{"formula": "K2Mn(OH)6", "sg": "R-3, rhombohedral", "xc": "r2SCAN+U", "calculated band gap [eV]": 3.30}
{"formula": "C3H3IO2", "sg": "Cmce", "case": "at 0.5 GPa", "xc": "HSE06+D3(BJ)", "calculated band gap [eV]": 3.63}
{"formula": "SnSi7", "sg": "Cm, monoclinic", "case": "under biaxial strain of +1.6% in the (001) plane", "xc": "GFN1-xTB (tight binding)", "calculated band gap [eV]": 0.24}
{"formula": "RbHS", "sg": "R3m", "case": "(11-20) surface, 10.3 Å film", "xc": "DFT-HSE06", "calculated band gap [eV]": 3.92}
{"formula": "CHP5O3", "sg": "Cc, monoclinic", "xc": "evGW@r2SCAN", "calculated band gap [eV]": 2.02}
{"formula": "BaAl3Si", "sg": "I4mm, tetragonal", "case": "fixed BaGa3Si cell", "xc": "DFT-HSE06", "calculated band gap [eV]": 0.00}
{"formula": "Bi4Rh3IrS4", "sg": "R3, rhombohedral", "xc": "DFT-r2SCAN", "calculated band gap [eV]": 0.44}
{"formula": "α-dinitrogen tetraoxide", "xc": "DFT-HSE06", "calculated band gap [eV]": 4.41}
{"formula": "NaLiMgSn", "sg": "F-43m, cubic", "xc": "DFT-HSE06", "calculated band gap [eV]": 0.06}
{"formula": "HfPt2O6", "sg": "P-31m, trigonal", "xc": "TASK", "calculated band gap [eV]": 2.23}
{"formula": "Nd3BiO6", "sg": "R-3, rhombohedral", "xc": "DFT-HSE06", "remark": "4f levels left out", "calculated band gap [eV]": 3.81}
{"formula": "FrCoTaO2F4", "sg": "C2", "xc": "DFT-HSE06", "calculated band gap [eV]": 4.45}
{"formula": "TlHCl4", "sg": "C2/c, monoclinic", "xc": "r2SCAN+rVV10", "calculated band gap [eV]": 2.66}
{"formula": "LaAg3In2", "sg": "Cmmm, orthorhombic", "xc": "DFT-r2SCAN", "calculated band gap [eV]": 0.00}
{"formula": "TiRhAl5", "sg": "P4/mmm, tetragonal", "xc": "HISS", "calculated band gap [eV]": 0.00}
{"formula": "Be2Cd2STe3", "sg": "P-4m2, tetragonal", "case": "fixed Be2Zn2STe3 cell", "xc": "MS0", "calculated band gap [eV]": 1.27}
{"formula": "Ca4PBr5", "sg": "C2/m, monoclinic", "xc": "DFT-HSE06", "calculated band gap [eV]": 2.88}
{"formula": "NH4(HBr)Br", "sg": "Imm2, orthorhombic", "xc": "DFT-HSE06", "calculated band gap [eV]": 5.71}
{"formula": "SrAsPN4", "sg": "Cc, monoclinic", "case": "fixed CaAsPN4 cell", "xc": "DFT-HSE06", "calculated band gap [eV]": 4.74}
{"formula": "Cs2GeBr6(110)", "sg": "Fm-3m, cubic", "case": "film thickness 15.1 Å", "xc": "DFT-HSE06", "calculated band gap [eV]": 2.23}
{"formula": "Rb2MgIBr3", "sg": "Immm, orthorhombic", "xc": "DFT-HSE06", "calculated band gap [eV]": 4.46}
{"formula": "BaMgNiF7", "sg": "P21/c, monoclinic", "xc": "DFT-HSE06", "calculated band gap [eV]": 3.11}
{"formula": "CsNiI3", "sg": "P63/mmc, hexagonal", "xc": "r2SCAN+U+rVV10", "calculated band gap [eV]": 1.80, "measured": "optical gap 1.47 eV (powder, diffuse reflectance)"}
{"formula": "YPt3P(100)", "sg": "I4mm, tetragonal", "case": "film thickness 7.9 Å", "xc": "DFT-HSE06", "calculated band gap [eV]": 0.00}